Computed values

When B3NP2 [P3m1] is calculated with PBEsol, the hole mass (harmonic mean over directions) is 0.308 m_e, the shear modulus (Hill average) is 153.9 GPa, the Young's modulus (Hill average) is 366.6 GPa, the elastic constant C11 is 376.6 GPa and the elastic constant C12 is 121.8 GPa. When Cs3KCr2Br9 [P-3m1] is calculated with r2SCAN+U+rVV10, the field gradient Vzz (K) is -0.84 ×10²¹ V/m², the field gradient's asymmetry (K) is 0.31, the quadrupole coupling size (K) is 1.23 MHz, the highest NQR line (K) is 0.626 MHz, the field gradient Vzz (Cr) is -5.55 ×10²¹ V/m² and the field gradient's asymmetry (Cr) is 0.03. When Gd3OsO7 [Amm2] is calculated with r2SCAN, the mean Bader basin volume (Gd) is 14.4 Å³, the mean Bader basin volume (Os) is 10.7 Å³ and the mean Bader basin volume (O) is 13.2 Å³. We ran r2SCAN+U on Zn2Ni3O8 (10-10) [P63mc] (terminated by 2 O, with Zn2NiO beneath, from the bulk band edges) and found that its surface electron affinity is 6.55 eV. When L12 ZrPt3 (under biaxial strain of +1.5% in the (001) plane, other dimensions fixed) is calculated with MACE-MPA-0 (machine-learned potential), the energy relative to the unstrained cell is 11.72 meV/atom and the mean in-plane stress, positive in tension is 7.239 GPa. When Ba2As6O11 [P-1] is calculated with r2SCAN, the r2SCAN gap without the coupling is 3.68 eV. We ran LDA on Cu3PSe4 [P-43m] and found that its lowest optical phonon at the zone centre (negative if imaginary) is 67.02 cm⁻¹. We ran r2SCAN on AuO [P21/c] and found that its electronic permittivity is 11.3, its ionic permittivity is 1.07, its refractive index is 3.35, its birefringence is 0.971, its reflectance below the gap is 0.292 and its electronic polarisability is 5.45 Å³ per formula unit. When TlBi(SeO4)2 [R-3] is calculated with r2SCAN shifted to the HSE06 gap, the onset of direct absorption at 1 per μm is 4.64 eV, the calculated onset above band gap is 0.04 eV, the onset of direct absorption at 10 per μm is 4.96 eV, the direct absorption at 589 nm is 0.00 per μm and the efficiency of an ideal solar cell 0.5 μm thick by direct absorption is 0.0 %. We ran r2SCAN on perovskite KMgF3 [Pm-3m] and found that its shear modulus is 51.5 GPa and its Young's modulus is 127 GPa. Experimentally, it has a shear modulus of 48.9 GPa (298 K, ultrasonic pulse superposition). When Ba2CdS3 [Pnma] is calculated with HSE06, the lattice thermal conductivity in its best direction at 300 K by the Boltzmann equation in HSE06 is 1.90 W/(m K). When Dy on Ag's site in Ag2MgSiS4 [I-4] (site 2c at 0 0.5 0.25) is calculated with r2SCAN with HSE06 band edges (remark: further charges may be stable), the zero phonon line (hole capture at charge +1) is 1.94 eV, the relaxation energy (hole capture at charge +1) is 0.20 eV, the mean phonon energy (hole capture at charge +1) is 38 meV, the lower bound on the Huang Rhys factor (hole capture at charge +1) is 5.3, the classical barrier to nonradiative capture (hole capture at charge +1) is 3.78 eV and the emission peak if radiative (hole capture at charge +1) is 1.74 eV. When Sr2TeF2 [I4/mmm] (for T = 300 K) is calculated with r2SCAN, the frequency below which heat is carried in 100 nm grains (50%) is 75 cm-1 and the frequency below which heat is carried in 100 nm grains (90%) is 237 cm-1. We ran r2SCAN on Zr3PdN [Cmcm] and found that its interband ε2 (3 eV) is 8.8 and its interband ε2 (5 eV) is 9.2. When KLiCeO3 [P21/m] is calculated with r2SCAN with spin–orbit coupling, the valence spin splitting is 0.00 meV, the valence spin splitting coefficient α is 0.00 eV Å, the conduction spin splitting is 0.00 meV and the conduction spin splitting coefficient α is 0.00 eV Å. When MgRhTeO6 [P-31c] is calculated with r2SCAN, the magnetisation is 0.12 T and the spin polarisation at Fermi level is -100 %.